DFT results

formula; space group; case; functional; remark; result; observed
La2Ir4CuP3; P-4m2; Ca substituting for La, 1 in 6; r2SCAN+D3(BJ)-ATM; doubtful: it includes the strain energy of another functional's geometry; substitution energy 0.78 eV; -
Cu2HfIn; Fm-3m; -; r2SCAN; -; "reflectance (450 nm) 41 %; reflectance (550 nm) 45 %; reflectance (633 nm) 54 %; reflectance (650 nm) 54 %"; -
KBi(SO4)2; R32; -; r2SCAN; -; "energy above hull 33 meV/atom; cohesive energy 4.29 eV/atom; density 4.20 g/cm³; formation energy with spin-orbit coupling -1.590 eV/atom"; -
trigonal InAl₂N₃; No. 164; uniaxially strained by +2% along [11̄00]; GLLB-SC; -; computed smallest direct gap 4.195 eV; -
BaP2TeO8; R32; -; r2SCAN shifted to the HSE06 gap; -; "refractive index at long wavelengths 1.91; electronic permittivity 3.66; refractive index at 589 nm 1.97; birefringence at long wavelengths 0.048; birefringence at 589 nm 0.042; Abbe number 22"; -
FeB-type manganese monoboride; -; -; r2SCAN, from the Fermi surface; -; mean plasma frequency 2.72 eV; -
tetragonal Sc₅AlSb₂; No. 140; -; r2SCAN; -; states at the Fermi level 0.67 per eV per atom; -
orthorhombic Cu₂SiS₃; No. 44; -; r2SCAN; -; static dielectric constant 10.6; -
trigonal SrRuSbO₆; No. 149; 600 K; r2SCAN; -; "lattice thermal conductivity 3.9 W/(m K); isotopically pure lattice thermal conductivity 3.9 W/(m K); lattice thermal conductivity in 100 nm grains 3.2 W/(m K); lattice thermal diffusivity 1.5 mm²/s; isochoric heat capacity 2.69 MJ/(m³ K); heat capacity weighted anharmonic linewidth percent of frequency 2.7"; -
tetragonal LaIrSb; No. 109; -; r2SCAN+rVV10; -; "plasma frequency 2.75 eV; rms Fermi velocity 3.99 ×10⁵ m/s; resistivity times mean free path 27.5 ×10⁻¹⁶ Ω m²; lowest plasma frequency 2.10 eV; highest plasma frequency 3.02 eV; resistivity times mean free path along best axis 23.5 ×10⁻¹⁶ Ω m²"; -
tetragonal Zr₄FeRh; No. 124; -; r2SCAN; -; largest spin moment within a sphere 1.55 μB; -
orthorhombic MnTi₂O₅; No. 63; -; r2SCAN+U and HSE06; -; "electronic permittivity 4.81; ionic permittivity 18.8; refractive index 2.19; birefringence 0.114; reflectance below the gap 0.140; electronic polarisability 12.7 Å³ per formula unit"; -
Hg2GeSe4; I-4; -; r2SCAN+rVV10; -; computed band gap 0.77 eV; band gap 1.17 eV (powder, UV-vis diffuse reflectance)
tetragonal SiAs₄Se₈; No. 81; -; r2SCAN+rVV10; -; "density 4.43 g/cm³; energy above competing phases 40 meV/atom; cohesive energy 3.16 eV/atom"; -
tetragonal Sr₂Pd₄Sn₃Bi; No. 115; -; r2SCAN; -; "plasma frequency 4.53 eV; rms Fermi velocity 6.36 ×10⁵ m/s; resistivity times mean free path 16.0 ×10⁻¹⁶ Ω m²; lowest plasma frequency 2.79 eV; highest plasma frequency 5.18 eV; resistivity times mean free path along best axis 12.1 ×10⁻¹⁶ Ω m²"; -
a-InSnOx (In:Sn = 64:36); -; -; r2SCAN+rVV10; a learned potential made the glass; "Cahill-Pohl minimum thermal conductivity at 300 K 0.92 W/(m K); Cahill-Pohl minimum thermal conductivity at high temperature 1.0 W/(m K); longitudinal speed of sound 5.13 km/s; transverse speed of sound 2.58 km/s"; -